Calculated properties

Task: estimate the r2SCAN+rVV10 result for PdRh$_{2}$Te$_{6}$ [P$\bar{3}$1m, #162].
Answer: bulk modulus 61 GPa

Q: What does r2SCAN+U shifted to the HSE06 gap give for Zn$_{4}$MnO$_{5}$ [Cm, #8]?
A: The refractive index at 589 nm in a direction 36° from the a axis is 2.13, the n (λ = 589 nm, E at 42° to b) is 2.18 and the n at 589 nm along the indicatrix axis 38° from the crystallographic c axis is 2.22.

Q: What does r2SCAN+rVV10 give for Rb$_{3}$TlNp$_{2}$Te$_{6}$ [C2/m, #12]?
A: The current spin polarisation P is 87 %.

Q: What does r2SCAN give for Sc$_{6}$TeSe$_{5}$ [C2/m, #12]?
A: The bulk modulus is 81 GPa.

Q: What does r2SCAN give for the (110) surface of thortveitite-type Ca2As2O7 [C2/m] (ending in 2 O over Ca, from the bulk band edges)?
A: The CBM depth below vacuum is 2.4 eV.

Q: What does r2SCAN+U give for LiCo(SO4)(OH) [P21/c]?
A: The mean atomic volume is 10 Å³/atom.
Experiment gives it a volume of 9.96 Å³/atom (diffraction).

Task: estimate the r2SCAN result for Ti$_{4}$Ta$_{3}$GaAlC$_{6}$(10$\bar{3}$) [P2/m, #10].
Answer: E$_{surf}$ 1.6 J/m²

Q: What does r2SCAN+rVV10 give for KAuSe [Cmcm, #63]?
A: The bulk modulus is 20 GPa.